[PBEsol on HSE06 bands] Al4SbAs3 [P-43m], electrons: energy of the highest-frequency phonon mode = 48 meV
[PET-MAD-S 1.6 (machine-learned potential)] TiTaWCu [F-43m, #216]: GH = 54.29 GPa, Young's modulus E in the Hill approximation = 147.2 GPa, elastic stiffness c11 = 218.8 GPa, elastic stiffness c12 = 146.2 GPa, elastic stiffness c44 = 71.15 GPa, Poisson's ratio (Hill) = 0.356
[HSE] PbCrF5 [C2/c, #15]: computed band-gap energy = 4.90 eV
[Boltzmann equation in r2SCAN] silver gallium telluride [I-42d, #122]: relative coherence contribution to the lattice thermal conductivity at 300 K (BTE, r2SCAN) = 5.01 %, lattice thermal conductivity anisotropy ratio κ_max/κ_min at 300 K (BTE, r2SCAN) = 1.02, lowest directional κL at 300 K (r2SCAN, phonon BTE) = 1.69 W/mK, mean relative phonon linewidth at 300 K (r2SCAN) = 3.1 %, r2SCAN BTE lattice thermal conductivity at 300 K, averaged over x, y and z = 1.70 W/mK [experimental value: thermal conductivity = 1 W/(m K) (chalcopyrite, 300 K)]
[r2SCAN+rVV10] Ag4PbCl6 [Cm, #8]: V/N = 23.2 A^3/atom
[optB88-vdW] L12 MnNi3 [Pm-3m, #221], uniaxial [110] strain of +1%: V/N = 11.3 A^3/atom [experimental value: unstrained MnNi3 (Pm-3m): volume = 11.60 Å³/atom (diffraction)]
[r²SCAN] barium indate [Ima2, #46]: bulk modulus B0 = 103 GPa
[r²SCAN] Ag4Zn [I4/m, #87]: real part of the relative permittivity at 633 nm = -18, imaginary permittivity ε″ at 633 nm = 1.7